r2SCAN+rVV10 shifted to the HSE06 gap gives ordered InSe0.5S0.5 [R3m, no. 160] a theoretical excess of the optical onset over the energy gap of 0.66 eV, a direct absorption onset at α = 10 μm⁻¹ of 1.84 eV, a direct contribution to the absorption coefficient at 589 nm of 30 per μm and an ideal solar conversion efficiency of a 0.5 micron thick PV cell without phonon-assisted absorption of 10.9 %.

r2SCAN+rVV10 predicts that Nb2Se [P4/nmm, no. 129] has a D_calc of 7.71 g/cm3, an energy relative to the most stable decomposition products of 7 meV/atom, an atomisation energy per atom of 6.04 eV/atom and a total DOS at the Fermi energy of 0.61 per eV per atom.

DFT-r2SCAN predicts that YNi5Ga7 [Imm2, no. 44] has an electronic DOS at the Fermi energy of 0.35 per eV per atom.

r2SCAN+rVV10 predicts that glassy C33Si67 (density 2.376 g/cm³) (remark: a learned potential made the glass) has a pressure P of -6.3 GPa.

DFT-r2SCAN predicts that Ti2IrPd [P4/mmm, no. 123] has an imaginary part of the dielectric constant due to interband transitions at 3 eV of 18 and an imaginary part of the dielectric constant due to interband transitions at 5 eV of 12.

r2SCAN+SOC predicts that the (110) facet of Zr4PtCu [P4/mmm, no. 123] (7.0 Å film) has a workfunction of 3.77 eV.

DFT-HSE06 gives InScGe2O7 [C2, no. 5] a theoretical band gap of 4.75 eV.

DFT-r2SCAN gives ordered Sn0.25Ge0.5Si0.25Te2 [P-4, no. 81] (remark: doubtful: it relaxed to a cell whose proportions differ from the given one's by over 8%) a harmonic average of the effective mass of holes over crystal directions of 0.416 mₑ.

DFT-PBEsol gives CuNbO3 [C2/m, no. 12] a cell volume per atom of 13.7 A^3/atom. When CuNbO3 (C2/m) is measured, the volume is 13.54 Å³/atom (diffraction).

DFT-r2SCAN predicts that SrPt2SnSb [P2_1/m, no. 11] has a Sb-site V_zz of 4.20 ×10²¹ V/m², an EFG asymmetry parameter η at the Sb site of 0.16, a size of the Sb NMR quadrupolar coupling C_Q of 55.1 MHz and a highest pure quadrupole resonance frequency of antimony of 16.4 MHz.

PBEsol+SOC gives TaMoC [P4/nmm] an energy below which phonons contribute half of the electrical resistivity at 77 K of 14 meV.

r2SCAN+rVV10 predicts that LaAsSe [Pnma, no. 62] has an average net Bader charge per La atom of 1.75 e, an average net Bader charge per As atom of -0.54 e and an average net Bader charge per Se atom of -1.21 e.

DFT-HSE06 predicts that NpTi2O6 [C2/m] has a cell volume per atom of 12.3 A^3/atom.

DFT-r2SCAN gives tetragonal rutile stannic oxide an α_a (300 K) of 3.2 ×10⁻⁶ K⁻¹, a thermal expansion coefficient along the b axis at 300 K of 3.2 ×10⁻⁶ K⁻¹ and a coefficient of thermal expansion (CTE) in the c direction at 300 K of 3.9 ×10⁻⁶ K⁻¹. In the lab, it shows a linear thermal expansion coefficient of 4 10⁻⁶/K (rutile, in the basal plane) and a linear thermal expansion coefficient of 3.9 10⁻⁶/K (cassiterite, along c, 313 K).

DFT-r2SCAN predicts that Nb2Ir2In [P4/mbm, no. 127] has a Nb-site V_zz of 14.2 ×10²¹ V/m², an EFG asymmetry parameter η at the Nb site of 0.07, a size of the Nb NMR quadrupolar coupling C_Q of 110 MHz, a highest pure quadrupole resonance frequency of niobium of 18.3 MHz, an In-site V_zz of 1.81 ×10²¹ V/m² and an EFG asymmetry parameter η at the In site of 0.00.

rVV10 gives a sheet of RhSbSe4 [C2/m, no. 12] (3 layers) an energy of cleavage of 0.46 J m⁻².